Computed values

According to GGA-PBEsol, BeZn2S3 (Imm2) has a lowest optical phonon at the zone centre (negative if imaginary) of 93.43 cm⁻¹, a mean electronic relative permittivity of 5.849 and a long-wavelength refractive index (mean over directions) of 2.418. According to r²SCAN, LiMnCoSb (F-43m) has a lead of parallel spins over the best other order of 131 meV per magnetic atom. At the r2SCAN+rVV10 shifted to the HSE06 gap level, ZnGaAlTeSe3 (P1) shows a refractive index at 589 nm (at 44° from a) of 2.77, a refractive index at 589 nm (at 57° from b) of 2.80 and a refractive index at 589 nm (at 32° from c) of 2.83. At the r2SCAN shifted to the HSE06 gap level, Li2CuSiS4 (Pmn2_1) shows a refractive index at long wavelengths of 2.58, an electronic permittivity of 6.65, a refractive index at 589 nm of 1.56, a birefringence at long wavelengths of 0.466, a birefringence at 589 nm of 0.498 and an onset of direct absorption at 1 per μm of 1.27 eV. According to r2SCAN with HSE06 band edges, a native Zr interstitial (Zr_i) in hafnium zirconate (HfZrO4) (Cmmm) (in the growth limit that most favours this defect) (remark: further charges may be stable) has a formation energy with Fermi level at valence band top (charge +4) of -12.09 eV, a formation energy with Fermi level at valence band top (charge +3) of -8.55 eV, a formation energy with Fermi level at valence band top (charge +2) of -4.97 eV, a formation energy with Fermi level at valence band top (charge +1) of -0.57 eV, a formation energy with Fermi level at valence band top (charge 0) of 3.75 eV and a formation energy with Fermi level at valence band top (charge -1) of 8.39 eV. According to r2SCAN+rVV10, K4La3CeS8 (R-3m) has an energy above hull of 0.0 meV/atom, a cohesive energy of 5.02 eV/atom and a density of 3.53 g/cm³. According to r²SCAN, the Si(001)–CoSi2 interface has an interface energy of 1.25 J/m². At the r2SCAN+rVV10 level, PaOICl (R3m) shows an exfoliation energy of 15.9 meV/Å², an exfoliation energy of 51 meV/atom, a layer step in vacuum level of 0.48 eV and a layer net moment of 1 μB per formula unit. At the HSE level, MgCdZn2Se4 (I-42m) shows a calculated band gap of 2.43 eV. According to r²SCAN, YIr6B5 (C2/m) has a states at the Fermi level of 0.23 per eV per atom. According to r²SCAN, YCuOSe (P4/nmm) (at a pressure of 10 GPa) has a lowest optical phonon at the zone centre (negative if imaginary) of 84.75 cm⁻¹, a mean electronic relative permittivity of 7.148, a long-wavelength refractive index (mean over directions) of 2.674 and a birefringence (extraordinary less ordinary index) of -0.184. At the r²SCAN level, Cs3PmSb2O6 (P-3m1) shows a field gradient Vzz (Sb) of -29.1 ×10²¹ V/m², a field gradient's asymmetry (Sb) of 0.00, a quadrupole coupling size (Sb) of 383 MHz, a highest NQR line (Sb) of 115 MHz, a field gradient Vzz (O) of 8.04 ×10²¹ V/m² and a field gradient's asymmetry (O) of 0.02. At the PBEsol+DMFT level, V2Ti2S5Se3 (Pm) (on the lattice of V2Sn2S5Se3) shows a largest lasting moment of a d shell in the paramagnet of 1.116 μB, a largest instantaneous moment of a d shell of 1.998 μB and a mass enhancement of the quasiparticles of 1.937. At the r²SCAN level, YSc2WHf3N8 (C2/m) shows a formation energy of -1.78 eV/atom. According to SOGGA, TiCo2Ge (Pm-3m) has a magnetic moment of 0.43 μB/atom. As measured, TiCo2Ge (Fm-3m) has a saturation moment per atom of 0.4975 μB (polycrystal, 2 K, SQUID-VSM saturation magnetization). At the HSE level, Tb2SiO4Se (Pbcm) (remark: 4f levels left out) shows a calculated least direct gap of 3.72 eV. According to r²SCAN, Hf on Si's site next to a vacancy of Si in β-Si3N4 (P63/m) (remark: the host may rearrange around Hf_Si–v_Si(-1); Hf_Si–v_Si can rearrange into a lower defect; v_Si can rearrange into a lower defect) has a binding energy (positive if they attract) (Hf_Si(0) + v_Si(-1) → Hf_Si–v_Si(-1)) of 1.58 eV. According to GGA-PBEsol, Fe7Al8 (C222_1) has a largest atomic moment of 2.09 μB, a magnetisation of 0.74 T, a size of the spin polarisation at Fermi level of 33 % and a lead of parallel spins over the best other order of 12 meV per magnetic atom. At the r²SCAN level, Cs2NaAs (P6_3/mmc) shows an electron effective mass of 0.18 m_e. According to HSE, MoGe2P6 (P-1) has a calculated band gap of 0.59 eV. At the r2SCAN with HSE06 band edges level, a Hf-for-Y substitution (HfY) in SrYF5 (C2/c) shows a zero phonon line (hole capture at charge 0) of 7.83 eV, a relaxation energy (hole capture at charge 0) of 1.66 eV, a mean phonon energy (hole capture at charge 0) of 50 meV, a lower bound on the Huang Rhys factor (hole capture at charge 0) of 33.2, a classical barrier to nonradiative capture (hole capture at charge 0) of 5.75 eV and an emission peak if radiative (hole capture at charge 0) of 6.17 eV. According to HSE, LaTiTaO6 (Pna2_1) has a calculated band gap of 4.58 eV. According to r²SCAN, ZrHg3 (Pm-3m) has a formation energy of -0.12 eV/atom. At the r2SCAN+rVV10 level, C4H16Cl6N2Ti (Pnnm) shows a volume of 12.1 Å³/atom. Measurements on C4H16Cl6N2Ti (Pnnm) find a volume of 12.51 Å³/atom (diffraction).